DFT results

DFT (PBEsol) predicts that the barium silver phosphide Ba3Ag2P4 (space group C2/m) has a volume per atom of 24.3 A^3/atom. DFT (PBEsol) predicts that Sr3SeTe2 (space group P-3m1) (remark: doubtful: it relaxed to a cell whose proportions differ from the given one's by over 8%) has a volume per atom of 33.8 A^3/atom. r2SCAN+U predicts that CaFeAmO4 (space group Cmc21) has a volume per atom of 12.8 A^3/atom. PET-OMAD-S+D3(BJ) (machine-learned potential) gives MoWSe4 (space group P-6m2) a volume per atom of 18.8 A^3/atom. HSE06+D3 predicts that C18H4Cl4Sb4S4 (space group P-1) (remark: doubtful: it relaxed to a cell whose proportions differ from the given one's by over 8%) has a volume per atom of 18.5 A^3/atom. r2SCAN+rVV10 gives RbLiErCl5 (space group C2/c) a volume per atom of 28.7 A^3/atom. r2SCAN meta-GGA gives MnTiF6 (space group R-3) a volume per atom of 13.8 A^3/atom. r2SCAN meta-GGA gives SrEuZn2O2S2 (space group P3m1) a volume per atom of 18.9 A^3/atom. r2SCAN meta-GGA predicts that the Pt-Rh compound Pt3Rh (space group Pm-3m) (at a pressure of 6 GPa) has a volume per atom of 14.6 A^3/atom. r2SCAN+U gives CsFeO2 (space group Ima2) a volume per atom of 18.8 A^3/atom. DFT (PBEsol) predicts that the tin sulfide SnS2 (space group Fd-3m) (at a pressure of 2 GPa) has a volume per atom of 22.1 A^3/atom. MACE-MPA-0 (machine-learned potential) predicts that ZnCu2GeTe4 (space group I-42m) (uniaxial strain ε = -1.5% along [110]) has a volume per atom of 28.2 A^3/atom. HSE06 hybrid DFT gives Na5LiSbAs (space group R3m) a volume per atom of 26.0 A^3/atom. r2SCAN+rVV10 predicts that the strontium mercury arsenide Sr2HgAs2 (space group Cmc21) has a volume per atom of 28.4 A^3/atom. r2SCAN meta-GGA predicts that Ba2GaTaO6 (space group Fm-3m) has a volume per atom of 13.1 A^3/atom. r2SCAN+rVV10 gives GeSb3Te6 (space group P21/m) a volume per atom of 32.8 A^3/atom. DFT (PBEsol) predicts that In2O3 (space group R-3) has a volume per atom of 13.5 A^3/atom. As measured, In2O3 (R-3c) has a volume of 12.61 Å³/atom (diffraction). r2SCAN meta-GGA predicts that the lithium oxide LiO (space group C2/m) (uniaxial strain ε = -2.4% along [010]) has a volume per atom of 8.6 A^3/atom. Experimentally, unstrained LiO (P63/mmc) has a volume of 8.37 Å³/atom (diffraction). MACE-MPA-0 (machine-learned potential) predicts that the lutetium sulfide Lu2S3 (space group R-3) has a volume per atom of 24.3 A^3/atom. r2SCAN+rVV10 predicts that KRbSiTe3 (space group P-1) has a volume per atom of 38.6 A^3/atom. r2SCAN meta-GGA gives L12 MnPd3 (space group Pm-3m) a volume per atom of 14.9 A^3/atom. Experiment gives MnPd3 (I4/mmm) a volume of 14.83 Å³/atom (diffraction). HSE06 hybrid DFT gives the sodium mercury tin sulfide Na2HgSnS4 (space group I-4) a volume per atom of 27.2 A^3/atom. r2SCAN meta-GGA predicts that Cs6PbF8 (space group R-3) has a volume per atom of 25.2 A^3/atom. r2SCAN meta-GGA gives the Mg-Cu-Ga compound MgCu5Ga2 (space group P4/mmm) a volume per atom of 13.0 A^3/atom. HSE06 hybrid DFT predicts that ordered Ge0.75Si0.25 (space group R3m) has a volume per atom of 22.1 A^3/atom. r2SCAN meta-GGA predicts that Li5SiSb4 (space group P4/m) has a volume per atom of 20.1 A^3/atom. SOGGA11 gives SnGeSeTe (space group P4mm) (at a pressure of 3 GPa) a volume per atom of 24.5 A^3/atom. r2SCAN meta-GGA predicts that MnP2S6 (space group C2/c) has a volume per atom of 22.7 A^3/atom. r2SCAN+rVV10 predicts that the vanadium selenide VSe2 (space group P-6m2) has a volume per atom of 20.5 A^3/atom. r2SCAN+rVV10 gives the cesium beryllium hydride Cs4BeH6 (space group Cm) a volume per atom of 24.3 A^3/atom. r2SCAN meta-GGA gives the aluminum selenide Al2Se3 (space group Pna21) (uniaxial strain ε = +0.8% along [100]) a volume per atom of 22.1 A^3/atom. When unstrained Al2Se3 (Cc) is measured, the volume is 24.63 Å³/atom (diffraction). MACE-MPA-0 (machine-learned potential) predicts that the Mn-Bi compound Mn2Bi3 (space group R-3c) has a volume per atom of 25.2 A^3/atom.